First-principles data

At the r²SCAN level, La₂PtIn₃ (space group #194) shows a volume of 24.7 Å³ per atom. At the r²SCAN+rVV10 level, Cs8Rb9O4 (space group P-3) shows a volume of 58.8 Å³ per atom. According to PET-MAD-S 1.6+D3(BJ) (machine-learned potential), Sc₅C₃N (space group #186) has a volume of 15.4 Å³ per atom. According to r²SCAN, Mo₃Mn₃B₈ (space group #25) has a volume of 9.1 Å³ per atom. According to r²SCAN, sodium trichloride (NaCl₃) (space group #62) has a volume of 23.9 Å³ per atom. At the r²SCAN+rVV10 level, ZnTi₂O₂(AsO₄)₂ (space group #14) shows a volume of 12.2 Å³ per atom. According to vdW-DF3-opt1, Sc₄Se₃STe₂ (space group #5) has a volume of 25.4 Å³ per atom. According to r²SCAN+D3(BJ), C₃H₁₂InN (space group #160) (external pressure of 3 GPa) has a volume of 8.5 Å³ per atom. At the r²SCAN level, Ba₂CuAg (space group #38) shows a volume of 34.7 Å³ per atom. At the HSE06 level, TiCoAl (space group #107) (uniaxial strain ∥ [001]: -0.5%) shows a volume of 13.2 Å³ per atom. According to r²SCAN+rVV10, Cu3SiTe4 (space group I-42m) has a volume of 25.2 Å³ per atom. At the PBEsol level, Cd₂Hg₂SeS₂Te (space group #6) (uniaxial strain ∥ [010]: -2%) shows a volume of 27.9 Å³ per atom. At the PET-OMAD-S (machine-learned potential) level, NiAs-type aluminum arsenide shows a volume of 18.0 Å³ per atom. Measurements on AlAs (F-43m) find a volume of 22.67 Å³/atom (diffraction). According to LDA, 1T-hafnium diselenide (space group #164) (biaxially strained by -1.2% in the (0001) plane) has a volume of 22.7 Å³ per atom. According to SCAN, Mg₆PtIn₂ (space group #189) has a volume of 20.8 Å³ per atom. At the PBEsol level, CSi₃ (space group #187) shows a volume of 14.5 Å³ per atom. At the rSCAN level, BeAu₂Br₄ (space group #121) shows a volume of 28.5 Å³ per atom. According to HSE06, TaTi₂MoCo₂ (space group #42) has a volume of 14.3 Å³ per atom. At the r²SCAN level, a random alloy of Cu2Mg0.25Mn0.75SiSe4 (space group Pmn21) shows a volume of 21.8 Å³ per atom. At the r²SCAN level, lithium tetrachloroaluminate (LiAlCl₄) (space group #14) shows a volume of 24.6 Å³ per atom. Experiment gives it a volume of 24.63 Å³/atom (diffraction). At the r²SCAN level, YRh2Si2 (space group I4/mmm) shows a volume of 16.2 Å³ per atom. At the r²SCAN level, Ca₂Cu(PO₄)₂ (space group #2) shows a volume of 13.0 Å³ per atom. At the r²SCAN level, Sc₄SiBiTe₂ (space group #166) shows a volume of 24.8 Å³ per atom. At the r²SCAN+rVV10 level, a statistically disordered mixed crystal of Ni₀.₂₅As₁.₇₅Se₃ (space group #14) shows a volume of 25.0 Å³ per atom. At the PBEsol level, Sn₄Cd₂S₃Se₃ (space group #12) (external pressure of 6 GPa) shows a volume of 21.9 Å³ per atom. At the r²SCAN level, Sc2AgGa3 (space group Pmm2) shows a volume of 18.0 Å³ per atom. According to PBEsol, cubic perovskite barium titanate has a volume of 12.6 Å³ per atom. In the lab, BaTiO3 (Pm-3m) shows a volume of 12.86 Å³/atom (diffraction). According to PBEsol, LaAuGe (space group P-6m2) has a volume of 23.2 Å³ per atom. Measurements on LaAuGe (P63mc) find a volume of 23.45 Å³/atom (diffraction). According to SOGGA, barium titanium sulfide (BaTiS₃) (space group #99) (remark: doubtful) has a volume of 21.3 Å³ per atom. When BaTiS3 (P63/mmc) is measured, the volume is 22.92 Å³/atom (diffraction). At the PBEsol level, MnGaP₂O₈ (space group #5) shows a volume of 13.7 Å³ per atom. According to r²SCAN, LiSi₂N₃ (space group #36) has a volume of 9.7 Å³ per atom. At the r²SCAN level, Hf₂ZrCu₆ (space group #191) shows a volume of 14.9 Å³ per atom.